Simulation summary

Q: What does optB88-vdW give for GeBrCl in Pmn21?
A: The average volume per atom is 28.1 Å^3/atom.

Task: estimate the PET-MAD-S 1.6 (machine-learned potential) result for monoclinic ordered Ta0.5Nb1.5VC3 in C2/m.
Answer: average volume per atom 10.6 Å^3/atom

Task: estimate the r2SCAN+U result for rhombohedral Co2Cs2O5 in R32.
Answer: average volume per atom 22.3 Å^3/atom

Q: What does r2SCAN+rVV10 give for orthorhombic TlC2O2 in Fmm2?
A: The average volume per atom is 16.5 Å^3/atom.

Q: What does r²SCAN give for tetragonal HgSr2Na2 in P4/nmm?
A: The average volume per atom is 38.5 Å^3/atom.

Task: estimate the PBEsol result for Li2IBr in P4/mmm.
Answer: average volume per atom 23.0 Å^3/atom

Q: What does r²SCAN give for rhombohedral CuHoGeCl6 in R3?
A: The average volume per atom is 26.3 Å^3/atom.

Task: estimate the PBE result for hexagonal VWN2 in P-6m2.
Answer: average volume per atom 9.6 Å^3/atom

Task: estimate the r²SCAN result for monoclinic lithium hexafluoroaluminate (Li3AlF6) in C2/m.
Answer: average volume per atom 9.5 Å^3/atom

Q: What does PBE give for TlTaO4 in Cmc21 (-1.6% biaxial strain in the (001) plane)?
A: The average volume per atom is 14.0 Å^3/atom.

Task: estimate the r²SCAN result for orthorhombic ordered Ba0.5Ca0.5Zn in Pmc2_1.
Answer: average volume per atom 32.2 Å^3/atom

Q: What does PBEsol give for TaRuRhCu in P4mm?
A: The average volume per atom is 14.0 Å^3/atom.

Q: What does r²SCAN give for orthorhombic AuLa in Pnma?
A: The average volume per atom is 27.6 Å^3/atom.

Q: What does PBEsol give for Al4As3Sb in P3m1?
A: The average volume per atom is 24.4 Å^3/atom.

Task: estimate the r2SCAN+rVV10 result for tetragonal InKS2 in I-42d.
Answer: average volume per atom 27.9 Å^3/atom
Measurements on InKS2 (C2/c) find a volume of 27.91 Å³/atom (diffraction).

Task: estimate the PBEsol result for monoclinic Sr2SeSO6 in Pm (superlattice period 1 + 1).
Answer: average volume per atom 14.5 Å^3/atom

Task: estimate the SevenNet-0 (machine-learned potential) result for orthorhombic Hf2ScKO6 in Pmm2.
Answer: average volume per atom 14.4 Å^3/atom

Task: estimate the PBEsol result for hexagonal RuZrSi in P-62m.
Answer: average volume per atom 15.6 Å^3/atom
When RuZrSi (P-62m) is measured, the volume is 15.78 Å³/atom (diffraction).

Task: estimate the rev-vdW-DF2 result for beta′-ZnAu.
Answer: average volume per atom 15.8 Å^3/atom
When it is measured, the volume is 15.58 Å³/atom (diffraction).

Q: What does r²SCAN give for orthorhombic Ti2HfK6O9 in Amm2?
A: The average volume per atom is 16.4 Å^3/atom.

Task: estimate the r2SCAN+rVV10 result for tetragonal Tl5Se2Cl in P4/ncc.
Answer: average volume per atom 29.3 Å^3/atom

Q: What does r2SCAN+rVV10 give for rhombohedral Y5C3 in R-3m?
A: The average volume per atom is 21.6 Å^3/atom.

Q: What does r2SCAN+U give for perovskite MnTlO3?
A: The average volume per atom is 11.6 Å^3/atom.

Task: estimate the PBE result for tetragonal ordered Ge0.5Si0.5O2 in I-4.
Answer: average volume per atom 15.7 Å^3/atom

Q: What does rev-vdW-DF2 give for CaGe2 in I4/mmm?
A: The average volume per atom is 24.3 Å^3/atom.

Q: What does r2SCAN+D4 give for monoclinic LiGaC2N4 in C2/m?
A: The average volume per atom is 10.1 Å^3/atom.

Task: estimate the r2SCAN+U result for rock-salt RbF in Fm-3m.
Answer: average volume per atom 22.4 Å^3/atom
In experiments on it, the volume is 22.43 Å³/atom (diffraction).

Task: estimate the EAM (force field) result for B2 NiAl in Pm-3m (at 7.5 GPa).
Answer: average volume per atom 10.9 Å^3/atom
Experiment gives NiAl (Pm-3m) at ambient pressure a volume of 11.96 Å³/atom (diffraction).

Q: What does r²SCAN give for tetragonal OsLaSi in P4/nmm?
A: The average volume per atom is 21.8 Å^3/atom.

Q: What does PBE give for wurtzite indium nitride in P6_3mc (under biaxial strain of -1.5% in the (0001) plane)?
A: The average volume per atom is 15.7 Å^3/atom.
As measured, unstrained InN (P63mc) has a volume of 15.39 Å³/atom (diffraction).

Task: estimate the r²SCAN result for LuPdP in Pnma.
Answer: average volume per atom 17.0 Å^3/atom

Q: What does PET-OMAD-S (machine-learned potential) give for Ge3Sn in P-4m2 (+1.2% uniaxial strain along [110])?
A: The average volume per atom is 25.7 Å^3/atom.